{"formula": "ordered Si0.5Ge0.5", "sg": "Pmm2", "case": "(001) plane strained biaxially by +1.5%", "xc": "Tersoff (force field)", "lowest optical phonon at the zone centre (negative if imaginary) [cm⁻¹]": 88.91}
{"formula": "hexagonal Na3Sb", "sg": "P63/mmc", "case": "-1.5% biaxial strain in the (0001) plane", "xc": "DFT-r2SCAN", "lowest optical phonon at the zone centre (negative if imaginary) [cm⁻¹]": 48.21}
{"formula": "Nb2RuC", "sg": "P63/mmc", "xc": "DFT-PBEsol", "lowest optical phonon at the zone centre (negative if imaginary) [cm⁻¹]": 51.36}
{"formula": "NbRuPtAl", "sg": "P4mm", "xc": "DFT-PBEsol", "lowest optical phonon at the zone centre (negative if imaginary) [cm⁻¹]": 101.3}
{"formula": "ordered PbS0.5Se0.5", "sg": "R-3m", "xc": "PET-MAD-S 1.6 (machine-learned potential)", "lowest optical phonon at the zone centre (negative if imaginary) [cm⁻¹]": 45.81}
{"formula": "beta-Sn", "sg": "I41/amd", "case": "(001) plane strained biaxially by +1.5%", "measured": "unstrained Sn (I41/amd): electron–phonon coupling constant 0.72 (inversion of superconducting tunnelling spectra); unstrained Sn (tetragonal, I41/amd): resistivity 9.9 μΩ cm (single crystal, in the basal plane, 293 K), resistivity 13.3 μΩ cm (along c, 298 K)", "xc": "DFT-PBEsol", "lowest optical phonon at the zone centre (negative if imaginary) [cm⁻¹]": 40.19, "resistivity from phonons at 300 K (in the basal plane) [μΩ cm]": 9.204, "resistivity from phonons at 300 K (along c) [μΩ cm]": 13.42, "electron-phonon coupling constant λ": 0.790, "electrons' mean free path at 300 K [nm]": 8.598}
{"formula": "AgCuAl2", "sg": "Fm-3m", "xc": "PET-OMAD-S (machine-learned potential)", "lowest optical phonon at the zone centre (negative if imaginary) [cm⁻¹]": 78.90}
{"formula": "wurtzite ZnS", "measured": "ZnS (F-43m): thermal conductivity 27 W/(m K) (300 K); ZnS (cubic, F-43m): thermal conductivity 0.27 W/(cm K) (300 K); ZnS (wurtzite, P63mc): thermal conductivity 27 W/(m K) (in the basal plane)", "xc": "DFT-PBEsol", "lowest optical phonon at the zone centre (negative if imaginary) [cm⁻¹]": 66.87, "mean lattice thermal conductivity at 300 K [W/(m K)]": 40.80, "lattice thermal conductivity across the c axis at 300 K [W/(m K)]": 40.94, "lattice thermal conductivity along the c axis at 300 K [W/(m K)]": 40.50, "mean lattice thermal conductivity at 300 K with a single isotope of each element [W/(m K)]": 46.50}
{"formula": "TiHfCN", "sg": "P3m1", "xc": "DFT-PBEsol", "lowest optical phonon at the zone centre (negative if imaginary) [cm⁻¹]": 196.8, "resistivity from phonons at 300 K (in the basal plane) [μΩ cm]": 43.58, "resistivity from phonons at 300 K (along c) [μΩ cm]": 22.28, "electron-phonon coupling constant λ": 0.650, "electrons' mean free path at 300 K [nm]": 4.440}
{"formula": "RhCoNiAl3", "sg": "P4mm", "xc": "DFT-PBEsol", "lowest optical phonon at the zone centre (negative if imaginary) [cm⁻¹]": 136.7}
{"formula": "In2BP3", "sg": "I-4m2", "xc": "DFT-PBEsol", "lowest optical phonon at the zone centre (negative if imaginary) [cm⁻¹]": 50.49, "mean lattice thermal conductivity at 300 K [W/(m K)]": 11.58, "lattice thermal conductivity across the c axis at 300 K [W/(m K)]": 13.26, "mean lattice thermal conductivity at 300 K with a single isotope of each element [W/(m K)]": 11.63}
{"formula": "Sc2GaC2", "sg": "I4/mmm", "xc": "PET-OMAD-S (machine-learned potential)", "lowest optical phonon at the zone centre (negative if imaginary) [cm⁻¹]": 137.6}
{"formula": "TiNbN2", "sg": "P-3m1", "xc": "DFT-PBEsol", "lowest optical phonon at the zone centre (negative if imaginary) [cm⁻¹]": 128.7, "resistivity from phonons at 300 K (in the basal plane) [μΩ cm]": 60.78, "resistivity from phonons at 300 K (along c) [μΩ cm]": 31.62, "electron-phonon coupling constant λ": 0.576, "electrons' mean free path at 300 K [nm]": 4.043}
{"formula": "WVN2", "sg": "P-6m2", "xc": "DFT-PBEsol", "lowest optical phonon at the zone centre (negative if imaginary) [cm⁻¹]": 214.9, "resistivity from phonons at 300 K (in the basal plane) [μΩ cm]": 14.42, "resistivity from phonons at 300 K (along c) [μΩ cm]": 11.05, "electron-phonon coupling constant λ": 0.403, "electrons' mean free path at 300 K [nm]": 6.841}
{"formula": "ZnO", "case": "(0001) plane strained biaxially by +0.8%", "measured": "unstrained ZnO (P63mc): thermal conductivity 54 W/(m K) (single crystal, along c, 300 K); unstrained ZnO (wurtzite, P63mc): thermal conductivity 0.54 W/(cm K) (300 K), thermal conductivity 60 W/(m K) (in the basal plane)", "xc": "DFT-PBEsol", "lowest optical phonon at the zone centre (negative if imaginary) [cm⁻¹]": 95.15, "mean lattice thermal conductivity at 300 K [W/(m K)]": 47.49, "lattice thermal conductivity across the c axis at 300 K [W/(m K)]": 46.00, "lattice thermal conductivity along the c axis at 300 K [W/(m K)]": 50.47, "mean lattice thermal conductivity at 300 K with a single isotope of each element [W/(m K)]": 52.38}
{"formula": "ordered Mg0.5Zn0.5Se", "sg": "P3m1", "xc": "SevenNet-l3i5 (machine-learned potential)", "lowest optical phonon at the zone centre (negative if imaginary) [cm⁻¹]": 50.05}
{"formula": "CaPb3", "sg": "Pm-3m", "case": "at the lattice parameters of LaPb3", "xc": "PET-OMAD-S (machine-learned potential)", "lowest optical phonon at the zone centre (negative if imaginary) [cm⁻¹]": 35.46}
{"formula": "KO3Br", "sg": "R3m", "xc": "DFT-PBEsol", "lowest optical phonon at the zone centre (negative if imaginary) [cm⁻¹]": 99.36}
{"formula": "KYS2", "sg": "R-3m", "xc": "WC", "lowest optical phonon at the zone centre (negative if imaginary) [cm⁻¹]": 110.8}
{"formula": "NbHfCN", "sg": "P4/mmm", "xc": "DFT-PBEsol", "lowest optical phonon at the zone centre (negative if imaginary) [cm⁻¹]": 174.5, "resistivity from phonons at 300 K (in the basal plane) [μΩ cm]": 17.37, "resistivity from phonons at 300 K (along c) [μΩ cm]": 17.67, "electron-phonon coupling constant λ": 0.774, "electrons' mean free path at 300 K [nm]": 4.470}
{"formula": "NaZnP", "sg": "F-43m", "xc": "DFT-r2SCAN", "lowest optical phonon at the zone centre (negative if imaginary) [cm⁻¹]": 168.1}
{"formula": "TaNbMoP3", "sg": "P3m1", "xc": "PET-OMat-S (machine-learned potential)", "lowest optical phonon at the zone centre (negative if imaginary) [cm⁻¹]": 136.4}
{"formula": "CdPbS2", "sg": "P-4m2", "xc": "DFT-PBEsol", "lowest optical phonon at the zone centre (negative if imaginary) [cm⁻¹]": 35.51}
{"formula": "rhombohedral Al4C3", "sg": "R-3m", "case": "uniaxial [0001] strain of +2.25%", "xc": "DFT-PBEsol", "lowest optical phonon at the zone centre (negative if imaginary) [cm⁻¹]": 166.0, "mean lattice thermal conductivity at 300 K [W/(m K)]": 23.91, "lattice thermal conductivity across the c axis at 300 K [W/(m K)]": 25.05, "lattice thermal conductivity along the c axis at 300 K [W/(m K)]": 21.62, "mean lattice thermal conductivity at 300 K with a single isotope of each element [W/(m K)]": 23.97}
{"formula": "θ-TaN", "sg": "P-6m2", "case": "+0.75% uniaxial strain along [1-100]", "xc": "PET-OMat-S (machine-learned potential)", "lowest optical phonon at the zone centre (negative if imaginary) [cm⁻¹]": 495.7}
{"formula": "ZnSiO3", "sg": "Pnma", "xc": "rigid-ion Morse (force field)", "lowest optical phonon at the zone centre (negative if imaginary) [cm⁻¹]": 105.6}
{"formula": "Ti2Cd", "sg": "I4/mmm", "case": "(001) plane strained biaxially by -0.8%", "xc": "DFT-r2SCAN", "lowest optical phonon at the zone centre (negative if imaginary) [cm⁻¹]": 104.0}
{"formula": "hcp Mg", "sg": "P63/mmc", "measured": "resistivity 4.48 μΩ cm (hcp, in the basal plane, 298 K), resistivity 3.94 μΩ cm (single crystal, along c, 300 K)", "xc": "DFT-r2SCAN", "lowest optical phonon at the zone centre (negative if imaginary) [cm⁻¹]": 133.7, "resistivity from phonons at 300 K (in the basal plane) [μΩ cm]": 4.390, "resistivity from phonons at 300 K (along c) [μΩ cm]": 3.725, "electrons' mean free path at 300 K [nm]": 26.91}
{"formula": "ordered Hf0.5Zr0.5N", "sg": "P4/mmm", "xc": "DFT-r2SCAN", "lowest optical phonon at the zone centre (negative if imaginary) [cm⁻¹]": 175.3, "resistivity from phonons at 300 K (in the basal plane) [μΩ cm]": 15.15, "resistivity from phonons at 300 K (along c) [μΩ cm]": 14.91, "electron-phonon coupling constant λ": 0.894, "electrons' mean free path at 300 K [nm]": 4.554}
{"formula": "L11 PtCu", "sg": "R-3m", "case": "+3% biaxial strain in the (0001) plane", "xc": "DFT-PBEsol", "lowest optical phonon at the zone centre (negative if imaginary) [cm⁻¹]": 122.6, "resistivity from phonons at 300 K (in the basal plane) [μΩ cm]": 3.423, "resistivity from phonons at 300 K (along c) [μΩ cm]": 6.338, "electron-phonon coupling constant λ": 0.159, "electrons' mean free path at 300 K [nm]": 24.57}
{"formula": "ordered Ga0.25Al0.75Sb", "sg": "I-42m", "xc": "DFT-PBEsol", "lowest optical phonon at the zone centre (negative if imaginary) [cm⁻¹]": 57.87, "mean lattice thermal conductivity at 300 K [W/(m K)]": 31.49, "lattice thermal conductivity across the c axis at 300 K [W/(m K)]": 32.02, "lattice thermal conductivity along the c axis at 300 K [W/(m K)]": 30.42, "mean lattice thermal conductivity at 300 K with a single isotope of each element [W/(m K)]": 32.11}
{"formula": "ScAuGa", "sg": "P63mc", "xc": "DFT-PBEsol", "lowest optical phonon at the zone centre (negative if imaginary) [cm⁻¹]": 56.45}